[experimental] Al (Fm-3m, 4 atoms per cell, pure aluminum): unit cell volume = 66.41 Å³
[experimental] Na5AgGe2S7 (C2/c, 60 atoms per cell, 296 K, diffraction): unit cell volume = 1351 Å³
[experimental] TiBr3 (α, R-3, hexagonal axes, Z = 6, 298 K): unit cell volume = 676.1 Å³
[experimental] ZrAl3 (D0_23 type, I4/mmm, 16 atoms per cell): unit cell volume = 278.9 Å³
[experimental] KCl (Fm-3m, Z = 4, diffraction): unit cell volume = 249.2 Å³
[experimental] GdZn (CsCl type, Pm-3m, Z = 1, powder, 302 K, X-ray diffraction): unit cell volume = 46.66 Å³
[experimental] WSi2 (hexagonal C40, P6222, 9 atoms per cell, metastable phase): unit cell volume = 118.1 Å³
[experimental] Fe3O4 (Fd-3m, 56 atoms per cell, 298 K): unit cell volume = 592.1 Å³